- Ba$_{3}$HfTi$_{2}$O$_{9}$ in #164: r²SCAN bulk modulus 177 GPa
- MgMnB4 in Cmmm: r²SCAN bulk modulus 194 GPa
- ordered ScGa$_{2.5}$Al$_{0.5}$ in #55: r²SCAN bulk modulus 84 GPa
- Tl$_{2}$Re$_{3}$Se$_{6}$ in #15: r2SCAN+rVV10 bulk modulus 44 GPa
- C$_{2}$H$_{3}$CuN$_{4}$S in #14: r2SCAN+rVV10 bulk modulus 29 GPa
- MgPtZn in #74: r²SCAN bulk modulus 128 GPa
- Na2Mg5InSn2 in P63/mmc: r²SCAN bulk modulus 31 GPa
- c-boron nitride, based on the r2SCAN crystal structure: RPA bulk modulus 392 GPa [expt.: bulk modulus = 401 GPa (cubic, polycrystal, 298 K)]
- YIrPtSi$_{2}$ in #129: r²SCAN bulk modulus 184 GPa
- ZrTi$_{6}$Sb$_{6}$ in #191: r²SCAN bulk modulus 105 GPa
- zinc-blende cobalt(II) oxide: r2SCAN+U bulk modulus 144 GPa [expt.: CoO (Fm-3m): bulk modulus = 190.5 GPa (298 K)]
- Co$_{2}$Cu in #10: MACE-MPA-0 (machine-learned potential) bulk modulus 180 GPa
- Mn$_{3}$Co in #123: r²SCAN bulk modulus 110 GPa
- brucite magnesium hydroxide: BEEF-vdW, Reuss's bound, as under hydrostatic pressure bulk modulus 19 GPa [expt.: bulk modulus = 42 GPa (quasi-hydrostatic compression)]
- SrNi$_{3}$In$_{2}$ in #191: r²SCAN bulk modulus 92 GPa
- wurtzite-stannite Cu2ZnGeS4 in Pmn21: r²SCAN bulk modulus 82 GPa
- TaNbCSe$_{2}$ in #156: rev-vdW-DF2 bulk modulus 67 GPa
- Zr$_{2}$RuPdSb$_{2}$ in #122: r²SCAN bulk modulus 140 GPa
- La4PTe2S in P2/m: r2SCAN+rVV10 bulk modulus 69 GPa
- Sb$_{3}$SeS$_{3}$ in #2: r2SCAN+rVV10 bulk modulus 17 GPa
- Mg$_{2}$HgPb in #225: LDA bulk modulus 54 GPa
- SrZn(SeO$_{3}$)$_{2}$ in #14: r²SCAN bulk modulus 32 GPa
- NaCuMgSnSe4 in I-4: PET-MAD-S 1.6 (machine-learned potential) bulk modulus 43 GPa
- Sr$_{3}$Zn$_{2}$In in #123: r²SCAN bulk modulus 29 GPa
- HfZr$_{2}$Co$_{9}$ in #166: MACE-MPA-0 (machine-learned potential) bulk modulus 178 GPa
- wurtzite-derived beryllium silicon nitride: revPBE bulk modulus 213 GPa
- LiTi4N4 in I4/m: r²SCAN bulk modulus 187 GPa
- In$_{5}$As$_{3}$S$_{3}$ in #25: SevenNet-l3i5 (machine-learned potential) bulk modulus 29 GPa
- GaAl$_{2}$N$_{3}$ in #21: PBEsol bulk modulus 198 GPa
- Nb$_{3}$Sb$_{2}$Te$_{5}$ in #217: r²SCAN bulk modulus 98 GPa
- AgCoIrO6 in P-31c: r2SCAN+U bulk modulus 114 GPa
- Ta$_{2}$Cu$_{3}$IrAl$_{2}$ in #99: PBEsol bulk modulus 188 GPa